DFT results

| Compound | Space group | System | Theory | Remark | Result | experiment |
|---|---|---|---|---|---|---|
| Be2AlVO6 | C2 | temperature: 300, grain: 20 | Boltzmann equation in the hybrid HSE06 | - | average κ_L at room temperature (HSE06, BTE) 18.85 W/mK; κ_L along the lowest-κ direction at room temperature (HSE06, BTE) 16.48 W/mK; ratio of largest to smallest principal lattice thermal conductivity at room temperature from the phonon Boltzmann equation at the HSE06 level 1.39; mean ratio of phonon linewidth to phonon frequency at room temperature from the Boltzmann equation with HSE06 force constants 1.20 %; relative coherence contribution to the lattice thermal conductivity at room temperature (BTE, HSE06) 2.18 %; orientation-averaged phonon thermal conductivity at room temperature for a crystallite size of 20 nm, calculated with the HSE06 hybrid functional 5.9 W/mK | - |
| rhombohedral CuFeO₂ | - | temperature: 300 | Boltzmann equation in the hybrid HSE06 | without scattering by spins | average κ_L at room temperature (HSE06, BTE) 23.94 W/mK; κ_L along the lowest-κ direction at room temperature (HSE06, BTE) 17.87 W/mK; ratio of largest to smallest principal lattice thermal conductivity at room temperature from the phonon Boltzmann equation at the HSE06 level 2.02 | thermal conductivity 6 W/(m K) (304 K) |
| Mg₃FeO₄ | C2/m, #12 | temperature: 300 | Boltzmann equation in the hybrid HSE06 | without scattering by spins | average κ_L at room temperature (HSE06, BTE) 18.18 W/mK; smallest eigenvalue of the HSE06 κ_l tensor at room temperature 15.58 W/mK; ratio of largest to smallest principal lattice thermal conductivity at room temperature from the phonon Boltzmann equation at the HSE06 level 1.36 | - |
| rutile SnO₂ | - | temperature: 300 | Boltzmann equation in the hybrid HSE06 | - | average κ_L at room temperature (HSE06, BTE) 46.87 W/mK; κ_L along the lowest-κ direction at room temperature (HSE06, BTE) 39.69 W/mK; ratio of largest to smallest principal lattice thermal conductivity at room temperature from the phonon Boltzmann equation at the HSE06 level 1.54; mean ratio of phonon linewidth to phonon frequency at room temperature from the Boltzmann equation with HSE06 force constants 0.69 %; relative coherence contribution to the lattice thermal conductivity at room temperature (BTE, HSE06) 0.36 % | thermal conductivity 0.295 W/(cm K), or 29.5 W/(m K) (ceramic, 338.2 K, 98 wt% SnO2, bulk density 6.5 g/cm3) |
| CuNiMnO4 | P4322 | temperature: 300, grain: 20 | Boltzmann equation in the hybrid HSE06 | without scattering by spins | average κ_L at room temperature (HSE06, BTE) 3.32 W/mK; κ_L along the lowest-κ direction at room temperature (HSE06, BTE) 2.84 W/mK; ratio of largest to smallest principal lattice thermal conductivity at room temperature from the phonon Boltzmann equation at the HSE06 level 1.51; orientation-averaged phonon thermal conductivity at room temperature for a crystallite size of 20 nm, calculated with the HSE06 hybrid functional 2.02 W/mK | - |
| Cu2CoSiO5 | C2/c | temperature: 300, grain: 50 | Boltzmann equation in the hybrid HSE06 | without scattering by spins | average κ_L at room temperature (HSE06, BTE) 1.62 W/mK; κ_L along the lowest-κ direction at room temperature (HSE06, BTE) 1.06 W/mK; ratio of largest to smallest principal lattice thermal conductivity at room temperature from the phonon Boltzmann equation at the HSE06 level 2.27; orientation-averaged phonon thermal conductivity at room temperature for a crystallite size of 50 nm, calculated with the HSE06 hybrid functional 1.4 W/mK | - |
| CdHfO3 | Pnma | temperature: 300 | Boltzmann equation in the hybrid HSE06 | - | average κ_L at room temperature (HSE06, BTE) 3.43 W/mK; κ_L along the lowest-κ direction at room temperature (HSE06, BTE) 3.27 W/mK; ratio of largest to smallest principal lattice thermal conductivity at room temperature from the phonon Boltzmann equation at the HSE06 level 1.13; mean ratio of phonon linewidth to phonon frequency at room temperature from the Boltzmann equation with HSE06 force constants 3.31 %; relative coherence contribution to the lattice thermal conductivity at room temperature (BTE, HSE06) 15.43 % | - |